First-principles data

Q: What does r2SCAN+SOC give for C2 Mo2 Zr1 (Immm, orthorhombic)?
A: The ΔH_f is -0.45 eV/atom.

Task: estimate the Meep, on r2SCAN result for Ta2WMoN2 (P4mm).
Answer: image contrast of the mask's dense lines 93.5 % and mask's best-focus shift between two pitches 6.2 nm

Q: What does r2SCAN shifted to the HSE06 gap with spin–orbit coupling give for Pb4MgSe5 (R-3m)?
A: The refractive index extrapolated to infinite wavelength is 4.18, the clamped-ion dielectric permittivity ε(∞) is 17.5, the refractive index at a wavelength of 589 nm is 4.99, the Δn (long-wavelength limit) is 0.109, the birefringence at 589 nm is 0.486 and the threshold energy for direct absorption of 1 per micrometer is 0.67 eV.

Q: What does r2SCAN shifted to the HSE06 gap give for manganese gallium sulfide (P-42m, tetragonal)?
A: The ordinary refractive index at 589 nm is 2.39 and the index of refraction along c at a wavelength of 589 nm is 2.45.

Q: What does revPBE give for delta-niobium(III) nitride?
A: The isotropic shear modulus is 124 GPa, the effective isotropic Young modulus Y is 326 GPa, the polycrystalline Poisson's ratio ν is 0.318, the elastic modulus C11 is 643 GPa, the elastic modulus C12 is 128 GPa and the elastic modulus C13 is 128 GPa.
Experimentally, it has a shear modulus of 165 GPa (Voigt average of elastic constants measured by neutron scattering), a Young's modulus of 360 GPa (cubic, 298 K), a Poisson's ratio of 0.26 (sound velocity), a C11 of 608 GPa (295 K, neutron scattering) and a C12 of 134 GPa (295 K, neutron scattering).

Task: estimate the DFT-r2SCAN result for Pd4 Rh1 Y5 (P4/mmm, tetragonal).
Answer: 450 nm reflectance 35 %, 550 nm reflectance 47 %, 633 nm reflectance 57 % and 650 nm reflectance 59 %

Task: estimate the r2SCAN shifted to the HSE06 gap result for SrReO3 (C2/m).
Answer: computed E_onset − E_g 0.44 eV, threshold energy for direct absorption of 10 per micrometer 2.66 eV, direct absorption coefficient at 589 nm 0.12 per μm and ideal PCE at 0.5 μm absorber thickness (direct transitions only) 14.5 %

Task: estimate the r2SCAN+rVV10 with HSE06 band edges result for the Sr3SiO5(110)/SrCO3(101) heterointerface.
Answer: hole barrier from the film into the substrate 3.02 eV and electron barrier from the substrate into the film 2.23 eV